r2SCAN+rVV10 gives Na3Pm2TmSe6 [#12] (remark: 4f levels left out) a theoretical E_g^dir of 2.52 eV.
DFT-r2SCAN predicts that Ca2Ag3TaO6 [C2/m] has a Pugh's ductility index (B/G) of 3.28, a longitudinal wave speed c_L of 4.86 km s⁻¹, a transverse wave speed c_T of 2.26 km s⁻¹, an average sound speed v_avg of 2.55 km s⁻¹, a Debye temperature of 306 K and a minimal lattice thermal conductivity (k_min) of 0.85 W/(m K).
r2SCAN+U+rVV10 predicts that KCr2F12 [#2] has a d ln μ/d ln V of the magnetic moment μ of -0.18 and a bulk modulus of 20.7 GPa.
rVV10 predicts that Na2ScO6I [#148] has an arithmetic mean of the Voigt and Reuss shear moduli of 63.77 GPa, an isotropic Young's modulus in the Voigt–Reuss–Hill (VRH) scheme of 162.6 GPa, an elastic tensor component C11 of 228.2 GPa, an elastic tensor component C12 of 74.23 GPa and an elastic tensor component C13 of 70.83 GPa.
r2SCAN + SOC gives hole carriers in ordered CdTe0.75Se0.25 [#160] (remark: The undoped crystal's own electrons and holes change the coefficient by 10 μV/K or more up to 10¹⁹ per cm³ at 900 K, and the second set's often at heavier doping and lower temperature too. Those values hang on the gap, and on giving electrons and holes the same relaxation time. r2SCAN usually makes a gap too narrow. HSE06 gives these bands a gap of 0.91 eV) a peak relaxation-time-normalized power factor at 300 K of 3.3 ×10¹⁰ W/(m K² s), a peak relaxation-time-normalized power factor at 600 K of 11 ×10¹⁰ W/(m K² s) and a peak relaxation-time-normalized power factor at 900 K of 23 ×10¹⁰ W/(m K² s).
BEEF-vdW predicts that Ca3MgCu2 [#123] (biaxial ε_∥ = +1%, (100) plane) has a density of states within about 0.2 eV of the Fermi energy of 0.859 states/eV per atom, a ΔE vs. the undeformed cell of 0.622 meV per atom and an average in-plane stress (σ_xx + σ_yy)/2 (tensile > 0) of 0.504 GPa.
r2SCAN+rVV10 predicts that Tl2CdUS4 [P2/m] has a hole effective mass along [010] of 0.71 m_0 and a hole mass along an axis tilted 4° from [101] of 14 m_0.
DFT-HSE06 predicts that Gd2B3C2 [#65] has a density of states within about 0.4 eV of the Fermi energy of 0.206 states/eV per atom, a spin polarization around the Fermi energy of 6.40 % and a max. atomic spin moment m_s of 6.995 Bohr magnetons.
r2SCAN+rVV10 gives amorphous silicon aluminum lanthanum oxynitride (Si0.41Al0.3La0.29O0.999N0.47) (remark: a learned potential made the glass) a mass density of 4.14 g/cm^3.
r2SCAN+rVV10 gives C6H16Cl2N2Pd [#9] a bulk modulus B_0 of 14 GPa.
DFT-HSE06 predicts that a N interstitial defect in amorphous lanthanum-silicon-oxygen (18.2 at.% La, 18.2 at.% Si and 63.6 at.% O) (remark: this method missed its lab check; a learned potential made the glass) has a σ[ε_vert(+1→0) − E_VBM] over sites of 0.37 eV, a σ[ε_vert(0→+1) − E_VBM] over sites of 0.69 eV, a σ[ε_vert(0→-1) − E_VBM] over sites of 0.45 eV, a σ[ε_vert(-1→0) − E_VBM] over sites of 0.49 eV, a σ[ε_vert(-2→-1) − E_VBM] over sites of 0.44 eV and a σ[ε_vert(-2→-3) − E_VBM] over sites of 0.65 eV.
DFT-r2SCAN predicts that Zr2MoPt [#123] has a Zr 4d PDOS at E_F (states/eV/Zr atom) of 0.46, a Mo 4d PDOS at E_F (states/eV/Mo atom) of 1.09 and a Pt 5d PDOS at E_F (states/eV/Pt atom) of 0.15.
r2SCAN+rVV10 gives La8As3Se5 [#166] a mean net atomic charge of La from Bader analysis of 1.60 e, a mean net atomic charge of As from Bader analysis of -1.81 e and a mean net atomic charge of Se from Bader analysis of -1.47 e.
r2SCAN+U predicts that CaCrF5 [#71] has an electron density-of-states effective mass of 5.6 m_0, an effective density of states for electrons at T = 300 K of 3.4e+20 per cm³, an energy offset of the next same-spin conduction band of 0.65 eV, an effective mass (holes) of 40 m_0, a m_h* (DOS) of 21 m_0 and a hole effective density of states (Nv) at 300 K of 2.4e+21 per cm³.
MACE-MPA-0 (machine-learned potential) gives AuCu2InSn4 [#164] an arithmetic mean of the Voigt and Reuss shear moduli of 15.48 GPa, an isotropic Young's modulus in the Voigt–Reuss–Hill (VRH) scheme of 42.57 GPa, an elastic tensor component C11 of 79.96 GPa, an elastic tensor component C12 of 51.12 GPa, an elastic tensor component C13 of 46.84 GPa and an elastic tensor component C33 of 65.75 GPa.
DFT-HSE06 gives beta-Cr2N [P-31m] a bulk modulus B_0 of 332 GPa. Experiment gives it a bulk modulus of 275 GPa (powder, synchrotron X-ray diffraction in a diamond anvil cell).
DFT-r2SCAN gives NaPd3Sn2 [#183] a bare intraband plasma frequency ħω_p of 4.55 eV, a lowest principal unscreened plasma frequency of 3.22 eV, an energy of the lowest plasmon mode of 12.08 eV, a −ε_1/ε_2 at 633 nm of 0.54, a solar absorptance α_s (opaque) of 42 % and a VLT (10 nm film) of 34 %.
DFT-r2SCAN gives NdNiGe3 [Cmmm] a bulk modulus B_0 of 103 GPa.
r2SCAN+rVV10 predicts that La4O5 [#164] has a total magnetic moment per atom of 0.00 μB per atom.
r2SCAN with HSE06 band edges gives a N interstitial defect in zinc-blende Ge0.5Si0.5 (Δμ at the growth limit of lowest defect ΔH_f) a formation energy at the VBM for charge state +1 of 3.35 eV, a formation energy at the VBM for charge state 0 of 3.71 eV and a formation energy at the VBM for charge state -1 of 4.33 eV.
DFT-r2SCAN predicts that Ca8RhAu2 [#12] has a real part ε_1 of the complex permittivity for 633 nm light of -7.6 and an absorptive part ε_2 of the complex permittivity for 633 nm light of 8.4.
DFT-r2SCAN gives the (201) surface of TcRu3 [Pmma] a surface formation energy of 3.04 J/m2.
r2SCAN with HSE06 band edges predicts that a vacant Ge site in Ca2Ge7O16 [#117] (Wyckoff 2d, x = 0, y = 0.5, z = 0.5) (remark: further charges may be stable) has a spectral width of the emission at T = 300 K (e⁻ capture, initial q = +1) of 0.75 eV.
DFT-r2SCAN gives KYbSiS4 [#4] a 46 component of the elastic stiffness tensor in Voigt notation of 0.0 GPa.
EAM (force field) gives FePd2 [#62] an arithmetic mean of the Voigt and Reuss shear moduli of 57.37 GPa, an isotropic Young's modulus in the Voigt–Reuss–Hill (VRH) scheme of 156.6 GPa, a ν (Hill average) of 0.365, a polycrystalline longitudinal sound velocity of 4.995 km s⁻¹, an aggregate shear-wave velocity V_S of 2.305 km s⁻¹ and a θ_D from the mean sound velocity of 322.5 K.
r2SCAN+rVV10 gives PuSn4Te5 [#139] a shortest Sn–Te bond length of 3.13 Å and a shortest Pu–Te bond length of 3.17 Å.
DFT-r2SCAN predicts that wurtz-stannite Cu2FeSiS4 (110) (outermost layer FeS, subsurface CuS) has a μ_loc (topmost Fe atoms) of 3.24 Bohr magnetons.
DFT-HSE06 predicts that AgAl4Si [#166] (remark: doubtful: it includes the strain energy of another functional's geometry) has an E_form of 0.07 eV per atom.
DFT-r2SCAN gives Nb2Ir2GaSb [I-42d] a mean net atomic charge of Nb from Bader analysis of 1.44 e, a mean net atomic charge of Ir from Bader analysis of -1.67 e, a mean net atomic charge of Ga from Bader analysis of 0.32 e and a mean net atomic charge of Sb from Bader analysis of 0.14 e.
DFT-r2SCAN gives Nb6C5H [#12] an E_form of -0.65 eV per atom.
DFT-r2SCAN gives Mn3Co5 [#65] an absorption cross section per unit volume of a small sphere in water from 400 to 700 nm of 13 μm²/μm³ and an absorption cross section per unit volume of a small sphere in water from 700 to 1350 nm of 4.0 μm²/μm³.
DFT-r2SCAN gives KVP2S7 [#5] an E_form of -0.75 eV per atom.